| Formula | Space group | Case | measured | Method | Electronic heat capacity coefficient γ [mJ/(mol K²)] |
|---|---|---|---|---|---|
| FeRuAlP | Pmm2 | periodic 2/2 multilayer | - | PBEsol+DMFT | 18.756 |
| Ni4S | P-42_1c | - | - | PBEsol+DMFT | 15.515 |
| La2RhPt3Si4 | P-4m2 | - | - | PBEsol+DMFT | 12.65 |
| WRu2In | P4/mmm | - | - | PBEsol+DMFT | 9.580 |
| ScTaMo4 | F-43m | - | - | PBEsol+DMFT | 7.494 |
| Sc5Fe4Ga | P4/mmm | - | - | PBEsol+DMFT | 85.03 |
| VCo5 | Cmmm | - | - | PBEsol+DMFT | 41.802 |
| Sc3Ni2Zn | P4/mmm | - | - | PBEsol+DMFT | 11.238 |
| Ni2B | I4/mcm | - | - | PBEsol+DMFT | 5.535 |
| TiSiSb | P4/nmm | - | - | PBEsol+DMFT | 3.549 |
| FeGe2 | I4/mcm | sheared by +1.5% between the [110] and [001] axes | - | PBEsol+DMFT | 25.032 |
| Mo2PtS6 | P-3m1 | - | - | PBEsol+DMFT | 5.463 |
| TaNbVWTe8 | Cm | (100) in-plane biaxial strain of +1.5% | - | PBEsol+DMFT | 38.33 |
| Mo3PtSeS3Te4 | R3m | - | - | PBEsol+DMFT | 6.98 |
| Sc3Ti3FeSb2 | P-62m | - | - | PBEsol+DMFT | 47.565 |
| Hf2Mn6B | Fm-3m | - | - | PBEsol+DMFT | 131.76 |
| Ti4VN4 | I4/m | - | - | PBEsol+DMFT | 18.774 |
| Zr5NbFe3Zn3 | Cmm2 | - | - | PBEsol+DMFT | 58.66 |
| CdTi4SnC2 | P-6m2 | - | - | PBEsol+DMFT | 7.368 |
| delta′-Ti2N | I4_1/amd | uniaxially strained by -1.2% along [001] | - | PBEsol+DMFT | 4.134 |
| Zr3Ni2Ga | P4/mmm | - | - | PBEsol+DMFT | 14.448 |
| Co4In3Ge | P4/mmm | pressurized to 10 GPa | - | PBEsol+DMFT | 19.896 |
| In2CoNiSb2 | R3m | - | - | PBEsol+DMFT | 5.784 |
| Ni3S | Cmcm | - | - | PBEsol+DMFT | 12.628 |
| cubic CaVO3 | Pm-3m | on the lattice of SrVO3 | CaVO3 (Pnma): Sommerfeld coefficient = 9.25 mJ/(mol K²) (below 20 K, by heat-pulse calorimetry, on a polycrystal) | PBEsol+DMFT | 7.985 |
| NiPTe | P3m1 | - | - | PBEsol+DMFT | 3.435 |
| Mn4Al4Si3Ge | I4mm | - | - | PBEsol+DMFT | 165.8 |
| Y4CoAg | C2/c | - | - | PBEsol+DMFT | 13.086 |
| W2TiS2Se2Te2 | P3m1 | - | - | PBEsol+DMFT | 11.097 |
| CoPt3 | Pm-3m | -3% biaxial strain in the (001) plane | - | PBEsol+DMFT | 75.16 |
| CoAg | P-3m1 | (10-10) surface, 7.0 Å film | - | PBEsol+DMFT | 43.96 |
| TiIr3O8 | R-3 | - | - | PBEsol+DMFT | 17.94 |